## PbBr2 [Pnma], on the lattice of PbCl2
DD-RSH-CAM results
calculated direct gap E<sub>g</sub>,dir: 4.377 eV

## Co [R-3m]
PBEsol results
volume: 10.8 Å³/atom
measured: Co (Fm-3m): volume = 11.13 Å³/atom (diffraction)